## TiWN (P3m1)
DFT-PBE results
enthalpy of formation: -0.77 eV atom⁻¹

## Al2As2K2O7 (No. 166)
r2SCAN+rVV10 results
enthalpy of formation: -2.33 eV atom⁻¹

## NTaV (No. 156)
DFT-r2SCAN results
enthalpy of formation: -0.94 eV atom⁻¹

## Br6CsCu2Sc (No. 2)
r2SCAN+rVV10 results
enthalpy of formation: -1.34 eV atom⁻¹

## Ac2MgO4 (No. 139)
DFT-HSE06 results
enthalpy of formation: -3.09 eV atom⁻¹

## BeKO4P (No. 33)
DFT-r2SCAN results
enthalpy of formation: -2.70 eV atom⁻¹

## PtTe2 (No. 61)
r2SCAN+rVV10 results
enthalpy of formation: -0.27 eV atom⁻¹
experiment: PtTe2 (P-3m1): formation enthalpy = -81 kJ/mol, or -0.28 eV/atom (powder, 298.15 K, calorimetry)

## MoSn2 (No. 140)
DFT-r2SCAN results
enthalpy of formation: 0.07 eV atom⁻¹

## CsAgI2 (Cmcm)
r2SCAN+rVV10 results
enthalpy of formation: -1.03 eV atom⁻¹

## As2CaO8Th (No. 119)
DFT-r2SCAN results
enthalpy of formation: -2.55 eV atom⁻¹

## Au3Na2P2Rb (No. 166)
r2SCAN+rVV10 results
enthalpy of formation: -0.48 eV atom⁻¹

## H9KNaRe (No. 189)
r2SCAN+rVV10 results
enthalpy of formation: -0.31 eV atom⁻¹